Formula & Symmetry & System & Method & Remark & Result & measured \\
\hline
Nb4W & I4/m, No. 87 & +1.5% (001) biaxial strain & DFT-PBEsol & - & cell length c 3.275 Å; theoretical density 10.69 g/cm^3; ⟨d_NN⟩ 2.772 Å; shortest bond length from Nb to its first coordination sphere 2.762 Å; longest center-to-vertex distance in the Nb coordination polyhedron 3.320 Å; out-of-plane strain normal to (001) -1.857 % & - \\
PdAl2Cl8 & P21/c, No. 14 & - & r2SCAN+rVV10 & - & occupation n_4d per Pd atom 8.8; band center ε_4d − E_VBM of occupied Pd states -1.56 eV; occupation n_3p per Al atom 1.4; occupation n_3p per Cl atom 5.4; band center ε_3p − E_VBM of occupied Cl states -2.47 eV & - \\
ZrSeS & P3m1, No. 156 & structure relaxed with r2SCAN+rVV10 & DD-r2SCANH with spin-orbit coupling & - & calculated bandgap 1.32 eV & ZrSeS (alloy, P-3m1): band gap 1.32 eV (optical absorption) \\
TmNiBi & F-43m & - & DFT (r2SCAN) & - & elastic stiffness C11 188 GPa; elastic stiffness C12 45.1 GPa; elastic stiffness C44 51.1 GPa & - \\
Hf2TiC3 & Pnma & - & DFT (r2SCAN) & - & calculated fundamental gap including spin–orbit effects 0.00 eV & - \\
boron nitride (BN) & F-43m, No. 216 & O–vacancy defect pair (O_N–v_N) & PBE0 & O_N–v_N can rearrange into a lower defect; v_N can rearrange into a lower defect & binding energy of the complex (O_N^{•} + v_N^{•} ⇌ (O_N-v_N)^{••}, energy cost of separating the pair) -0.73 eV; binding energy of the complex (O_N^{•} + v_N′ ⇌ (O_N-v_N)^{×}, energy cost of separating the pair) 2.56 eV & - \\
Ca2GaN & Cmcm, No. 63 & - & DFT (r2SCAN) & - & calculated bandgap 0.00 eV & - \\
amorphous Ga26Ge25Se49 & - & - & r2SCAN+rVV10 & a learned potential made the glass & density (d) 4.865 g/cm^3; modulus of elasticity 42.596 GPa; mean coordination 3.260; average bond distance 2.478 Å; formation energy per atom -0.354 eV per atom & - \\
SrAu6Ga2 & C2/m, No. 12 & - & DFT (r2SCAN) & - & reflectivity for light of wavelength 450 nm 58 %; reflectivity for light of wavelength 550 nm 66 %; reflectivity for light of wavelength 633 nm 70 %; reflectivity for light of wavelength 650 nm 70 % & - \\
Ca2Ag5 & Ibam, No. 72 & - & DFT (r2SCAN) & - & electric field gradient V_zz at Ca 1.15 ×10²¹ V/m²; quadrupole asymmetry parameter for calcium 0.96; unsigned quadrupole coupling constant (QCC) of Ca 1.13 MHz; highest pure quadrupole resonance frequency of calcium 0.218 MHz & - \\
BaCu14O8 & P3121, No. 152 & - & r2SCAN+U & - & compression modulus 75 GPa & - \\
BaCrPO6 & P312, No. 149 & - & WC & - & total magnetic moment per atom 0.11 Bohr magnetons per atom & - \\